{"compound": "Al₂C₃N₆", "space_group": "C2/m, monoclinic", "method": "DFT-PBE", "volume [Å³/atom]": 11.0}
{"compound": "InYRb₂Cl₆", "space_group": "P2₁/c, monoclinic", "method": "HSE06+D3", "energy of formation [eV/atom]": -2.16}
{"compound": "Cu₂ZnGe", "space_group": "Fm3̄m, cubic", "method": "DFT-r2SCAN", "density of states within about 0.2 eV of the Fermi level [states/eV per atom]": 0.304, "mean Fermi velocity [10⁵ m/s]": 8.867}
{"compound": "wurtzite ZnO", "space_group": "P6₃mc, hexagonal", "system": "P = 10 GPa", "method": "DFT-PBE", "remark": "doubtful", "static permittivity": 9.5, "experiment": "ZnO (P63mc) at ambient pressure: static permittivity = 8.8 (longitudinal-mode transducer)"}
{"compound": "AcLiSbH", "space_group": "P3m1, trigonal", "method": "DFT-r2SCAN", "electronic permittivity": 10.04, "lowest optical vibration at Γ [cm⁻¹]": 104, "highest vibration at Γ, with the longitudinal shift [cm⁻¹]": 827, "mean frequency of the polar vibrations [cm⁻¹]": 126}
{"compound": "Ga₂PdGd₆", "space_group": "Immm, orthorhombic", "method": "DFT-r2SCAN", "largest atomic moment [μB]": 7.37, "magnetisation [T]": 0.00, "size of the spin polarisation at Fermi level [%]": 0.0, "lead of parallel spins over the best other order [meV per magnetic atom]": -24}
{"compound": "rock-salt KCl", "method": "DFT-PBE", "volume [Å³/atom]": 32.5, "experiment": "volume = 31.15 Å³/atom (diffraction)"}
{"compound": "zinc-blende CdTe", "space_group": "F-43m", "system": "+3% biaxial strain in the (001) plane", "method": "DFT-PBEsol", "volume [Å³/atom]": 34.4, "experiment": "unstrained CdTe (F-43m): volume = 34.01 Å³/atom (diffraction)"}